DFT results

[PBE] Mg2Hf5O12 (#2): ΔE_f = -3.27 eV per atom
[r2SCAN+rVV10] elpasolite Cs2LiYCl6 (#225): mass per unit volume = 3.41 g/cm^3, E_compound − E_competing phases = -28 meV per atom, crystal binding energy relative to isolated atoms = 4.08 eV per atom; vs measured: density 3.31 g/cm³
[PET-OMat-S (machine-learned potential)] zinc-blende CdTe (F-43m): volume per atom = 36.4 A^3/atom; vs measured: volume 34.01 Å³/atom (diffraction)
[PBE] anyuiite (AuPb2): volume per atom = 27.0 A^3/atom; vs measured: volume 25.13 Å³/atom (diffraction)